Simulation summary

We ran PET-OMAD-S (machine-learned potential) on HgCd5Te6 (space group P31m) and found that its volume is 34 Å³/atom.

When unstrained CuAu3 (Pm-3m) is measured, the volume is 17.07 Å³/atom (diffraction). We ran DFT-PBEsol on L12-ordered CuAu3 (+2% biaxial strain in the (110) plane) and found that its volume is 16 Å³/atom.

In the lab, Sb2Se3 (Pnma) shows a volume of 26.92 Å³/atom (diffraction). When Sb2Se3 (antimony selenide) (space group C2/m) is calculated with r²SCAN+rVV10, the volume is 28 Å³/atom.

When FrLa2AgS4 (space group Cmcm) is calculated with r²SCAN+rVV10, the volume is 29 Å³/atom.

When Ga2Co3 (space group P4/mmm) is calculated with DFT (r2SCAN), the volume is 12 Å³/atom.

We ran DFT (r2SCAN) on TaWMoCr (space group F-43m) and found that its volume is 15 Å³/atom.

When Ag2GaBO4 (space group I-4) (+1.5% biaxial strain in the (001) plane) is calculated with DFT (r2SCAN), the volume is 11 Å³/atom.

We ran DFT (r2SCAN) on La2Ir2Zn3 (space group C2/m) and found that its volume is 20 Å³/atom.

We ran r²SCAN+rVV10 on AuAl2TiS5 (space group Pm) and found that its volume is 19 Å³/atom.

When NbZrO4F (space group P2221) is calculated with DFT (r2SCAN), the volume is 13 Å³/atom.

We ran DFT (r2SCAN) on CoHf2Si2 (space group C2/m) (+3% biaxial strain in the (001) plane) and found that its volume is 16 Å³/atom.

We ran r²SCAN+U, at 300 K with vibrations on BaV6O11 (space group P63/mmc) and found that its volume is 11 Å³/atom.

In the lab, Er2SiO5 (P21/c) shows a volume of 12.28 Å³/atom (diffraction). When X1-erbium monosilicate is calculated with DFT (r2SCAN), the volume is 12 Å³/atom.

When Pd4Mn3 (space group C2/m) is calculated with DFT (r2SCAN) (remark: not the ground state), the volume is 15 Å³/atom.

We ran DFT (r2SCAN) on ZnCu3 (space group Imm2) and found that its volume is 12 Å³/atom.

When Mg3Cu5 (space group Cmmm) is calculated with DFT (r2SCAN), the volume is 14 Å³/atom.